DFT results

Crystal, Space group, Functional, Result, experimental value
ZnFeO(PO4), Cc, HSE06, maximum magnitude of the atomic-sphere moment μ(Fe) 3.96 μB, -
IrCeSiH, "P4/nmm, tetragonal", HSE06, maximum magnitude of the atomic-sphere moment μ(Ce) 0.94 μB, -
Ni₂MnV₃P₆O₂₄, "P1, triclinic", HSE06, maximum magnitude of the atomic-sphere moment μ(Mn) 3.29 μB; maximum magnitude of the atomic-sphere moment μ(Ni) 1.77 μB; maximum magnitude of the atomic-sphere moment μ(V) 1.50 μB, -
NiPS, "P2₁3, cubic", HSE06, maximum magnitude of the atomic-sphere moment μ(Ni) 1.02 μB, -
Y3Zr2N4, P-3m1, HSE06, maximum magnitude of the atomic-sphere moment μ(Y) 0.12 μB, -
CuCaP₂O₇, "P1̄, triclinic", HSE06, maximum magnitude of the atomic-sphere moment μ(Cu) 0.80 μB, -
MgCuBr₄, "C2/m, monoclinic", HSE06, maximum magnitude of the atomic-sphere moment μ(Cu) 0.61 μB, -
PaCBr, "C2/m, monoclinic", HSE06, maximum magnitude of the atomic-sphere moment μ(Pa) 0.43 μB, -
Co₄TeO₈, "P1̄, triclinic", HSE06, maximum magnitude of the atomic-sphere moment μ(Co) 2.62 μB; maximum magnitude of the atomic-sphere moment μ(O) 0.11 μB, -
TiIn₂KCl₆, "P1̄, triclinic", HSE06, maximum magnitude of the atomic-sphere moment μ(Ti) 0.82 μB, -
BaMnS₂O₈, "C2/m, monoclinic", HSE06, maximum magnitude of the atomic-sphere moment μ(Mn) 4.25 μB, -
K2CoF6, Fm-3m, HSE06, maximum magnitude of the atomic-sphere moment μ(Co) 0.93 μB, -
NiCr₃S₆O₂₄, "R3, rhombohedral", HSE06, maximum magnitude of the atomic-sphere moment μ(Cr) 2.46 μB; maximum magnitude of the atomic-sphere moment μ(Ni) 1.76 μB, -
VNbCa₂O₆, "P2₁/c, monoclinic", HSE06, maximum magnitude of the atomic-sphere moment μ(V) 1.49 μB, -
LiMnPO4, Pnma, HSE06, maximum magnitude of the atomic-sphere moment μ(Mn) 4.25 μB, "ordered moment 4.29 μB (olivine, for Mn)"
Sc₃BrCl₇, "Cm, monoclinic", HSE06, maximum magnitude of the atomic-sphere moment μ(Sc) 0.22 μB, -